Simulation summary

DFT-LDA gives AgZn$_{2}$ [P$\bar{3}$m1] (remark: doubtful: it includes the strain energy of another functional's geometry) a formation energy of 0.00 eV per atom.
r2SCAN+D4 predicts that PdSe [P4$_{2}$/mbc] has a formation energy of -0.41 eV per atom.
optB88-vdW predicts that La2Pt3Hg3 [Amm2] has a formation energy of -0.87 eV per atom.
HSE predicts that SrNb$_{2}$Sb$_{2}$O$_{9}$ [I4/mmm] has a formation energy of -2.21 eV per atom.
TM gives Ag$_{4}$S$_{5}$O [C2] (remark: doubtful: it includes the strain energy of another functional's geometry) a formation energy of 0.21 eV per atom.
HSE gives Hf$_{3}$MoN$_{4}$ [I4/mmm] a formation energy of -1.37 eV per atom.
PET-OMAD-S (machine-learned potential) gives CaBeSe$_{2}$ [Cm] a formation energy of -1.22 eV per atom.
r²SCAN gives InGa$_{2}$Sn$_{2}$ [P4/mbm] a formation energy of 0.17 eV per atom.
r²SCAN gives Cu$_{6}$TiNbSe$_{8}$ [P$\bar{4}$2m] a formation energy of -0.62 eV per atom.
DFT-LDA gives SrPb$_{2}$Hf$_{3}$O$_{9}$ [Cmmm] (remark: doubtful: it includes the strain energy of another functional's geometry) a formation energy of -3.20 eV per atom.
vdW-DF-cx predicts that BaCaAu$_{6}$Ga$_{2}$ [P4mm] (2:2 superlattice) (remark: doubtful: it includes the strain energy of another functional's geometry) has a formation energy of -0.51 eV per atom.
r²SCAN gives Sc$_{2}$WO$_{6}$ [P$\bar{3}$1m] a formation energy of -3.10 eV per atom.
PET-MAD-S 1.6 (machine-learned potential) predicts that TaW$_{2}$MoAs$_{4}$ [Pmm2] has a formation energy of -0.14 eV per atom.
GGA-PBEsol gives Mg$_{3}$ZrCu$_{4}$ [R$\bar{3}$m] a formation energy of -0.08 eV per atom.
r²SCAN predicts that CaCo$_{4}$Si$_{6}$ [I$\bar{4}$2m] has a formation energy of -0.39 eV per atom.
r²SCAN gives delafossite CuTaN2 [R-3m] a formation energy of -0.70 eV per atom.
r²SCAN predicts that Ba2CaGa3Sn4 [P-4m2] has a formation energy of -0.48 eV per atom.
r²SCAN predicts that HfTi$_{2}$ZrO$_{8}$ [Imm2] has a formation energy of -3.57 eV per atom.
BLYP predicts that TlAgTe$_{2}$ [I$\bar{4}$m2] has a formation energy of -0.05 eV per atom. In the lab, it shows a formation enthalpy of -71.51 kJ/mol (298 K, EMF).
HSE gives In$_{2}$O$_{3}$ [Cmc2$_{1}$] a formation energy of -1.36 eV per atom. When In2O3 (Ia-3) is measured, the formation enthalpy is -930.9 kJ/mol (298 K).
r²SCAN gives Sc$_{3}$Hf$_{2}$NbIr$_{6}$ [Cmmm] a formation energy of -0.94 eV per atom.
HSE predicts that ordered Ta$_{0.5}$Nb$_{0.5}$N [Pmma] has a formation energy of -1.24 eV per atom.
r²SCAN predicts that ScHf$_{4}$C$_{4}$N [I4/mmm] has a formation energy of -1.28 eV per atom.
r2SCAN+rVV10 gives Tl$_{2}$HgPuCl$_{6}$ [R3] a formation energy of -1.51 eV per atom.